r2SCAN meta-GGA run on Ti4CrAu3 in P4/mmm finished: shear modulus = 54.9 GPa, Young's modulus = 145 GPa, Poisson ratio = 0.32, density = 10.6 g/cm³, hydrostatic bulk modulus = 135 GPa, universal anisotropy index = 0.42
r2SCAN meta-GGA run on hexagonal Sr₂Cu₂SbAs in P-6m2 finished: shear modulus = 39.8 GPa, Young's modulus = 97.1 GPa, Poisson ratio = 0.22, density = 5.69 g/cm³, hydrostatic bulk modulus = 55.9 GPa, universal anisotropy index = 0.28
r2SCAN+rVV10 run on α-Bi₂O₂(SeO₃) finished: shear modulus = 25.2 GPa, Young's modulus = 64.9 GPa, Poisson ratio = 0.29, density = 7.61 g/cm³, hydrostatic bulk modulus = 50.0 GPa, universal anisotropy index = 0.47
r2SCAN meta-GGA run on rhombohedral La₅Te₄I in R-3m finished: shear modulus = 20 GPa, Young's modulus = 53 GPa
r2SCAN meta-GGA run on Zr3Co39Ga38 in P4/m finished: shear modulus = 80 GPa, Young's modulus = 209 GPa
r2SCAN+rVV10 run on trigonal Sr₂PtI₂ in P-3m1 finished: shear modulus = 9 GPa, Young's modulus = 24 GPa
r2SCAN meta-GGA run on tetragonal K₃CuO₂ in P4₁2₁2 finished: shear modulus = 15.4 GPa, Young's modulus = 40.0 GPa, Poisson ratio = 0.30, density = 2.93 g/cm³, hydrostatic bulk modulus = 32.7 GPa, universal anisotropy index = 0.15
r2SCAN+U run on triclinic Sr₅FeMo₄O₁₅ in P1 finished: shear modulus = 86.5 GPa, Young's modulus = 222 GPa, Poisson ratio = 0.28, density = 5.85 g/cm³, hydrostatic bulk modulus = 169 GPa, universal anisotropy index = 0.13
r2SCAN meta-GGA run on hexagonal ordered CoSn₀.₅Ge₀.₅ in P-6m2 finished: shear modulus = 57 GPa, Young's modulus = 152 GPa
r2SCAN+rVV10 run on tetragonal AgAl₂Te₄ in P-42m finished: shear modulus = 12.1 GPa, Young's modulus = 32.4 GPa, Poisson ratio = 0.35, density = 5.12 g/cm³, hydrostatic bulk modulus = 34.6 GPa, universal anisotropy index = 0.69
r2SCAN meta-GGA run on rhombohedral Sc₆S₅ in R-3m finished: shear modulus = 54 GPa, Young's modulus = 136 GPa
r2SCAN meta-GGA run on tetragonal YRuIrGa₂ in I-4m2 finished: shear modulus = 38.5 GPa, Young's modulus = 106 GPa, Poisson ratio = 0.37, density = 9.72 g/cm³, hydrostatic bulk modulus = 137 GPa, universal anisotropy index = 1.4
r2SCAN+rVV10 run on monoclinic Ga₂Te₂Se in Cc finished: shear modulus = 18.1 GPa, Young's modulus = 45.3 GPa, Poisson ratio = 0.25, density = 5.36 g/cm³, hydrostatic bulk modulus = 28.1 GPa, universal anisotropy index = 0.69; vs experiment: Ga2Te2Se (defect zincblende, aperiodic 2D vacancy structures, F-43m): bulk modulus = 38 GPa (powder, 300 K, high-pressure X-ray diffraction in diamond anvil cell)
r2SCAN+U run on tetragonal Sr₂YMn₃O₈ in P4/mmm finished: shear modulus = 78.6 GPa, Young's modulus = 199 GPa, Poisson ratio = 0.27, density = 5.41 g/cm³, hydrostatic bulk modulus = 138 GPa, universal anisotropy index = 0.48
r2SCAN+U run on monoclinic Mo₂P₄O₁₅ in P2₁ finished: shear modulus = 37 GPa, Young's modulus = 84 GPa
r2SCAN meta-GGA run on tetragonal HfZrPd in P4/nmm finished: shear modulus = 53.8 GPa, Young's modulus = 143 GPa, Poisson ratio = 0.33, density = 10.6 g/cm³, hydrostatic bulk modulus = 136 GPa, universal anisotropy index = 0.66
r2SCAN meta-GGA run on orthorhombic Pd₅Zn₂P in Pbam finished: shear modulus = 42 GPa, Young's modulus = 116 GPa
r2SCAN meta-GGA run on Sr3Ru2O7 in Ccce finished: shear modulus = 60 GPa
r2SCAN meta-GGA run on monoclinic Rb₃Y₂(AsO₄)₃ in C2 finished: shear modulus = 35 GPa, Young's modulus = 88 GPa
r2SCAN meta-GGA run on orthorhombic Ti₅TaRu₆ in Immm finished: shear modulus = 120 GPa, Young's modulus = 309 GPa, Poisson ratio = 0.28, density = 9.71 g/cm³, hydrostatic bulk modulus = 238 GPa, universal anisotropy index = 0.33
r2SCAN meta-GGA run on Ta2Ni9Sn in P4/mmm finished: shear modulus = 86.7 GPa, Young's modulus = 229 GPa, Poisson ratio = 0.32, density = 11.4 g/cm³, hydrostatic bulk modulus = 213 GPa, universal anisotropy index = 0.37
r2SCAN meta-GGA run on Hf2CuBi3 in P-4m2 finished: shear modulus = 42.1 GPa, Young's modulus = 109 GPa, Poisson ratio = 0.29, density = 12.3 g/cm³, hydrostatic bulk modulus = 88.1 GPa, universal anisotropy index = 0.56
r2SCAN meta-GGA run on α-aluminum fluoride in R-3c finished: shear modulus = 70 GPa, Young's modulus = 140 GPa
r2SCAN meta-GGA run on V2Co3Pt3 in Pmmm finished: shear modulus = 122 GPa, Young's modulus = 304 GPa, Poisson ratio = 0.25, density = 13.7 g/cm³, hydrostatic bulk modulus = 200 GPa, universal anisotropy index = 0.69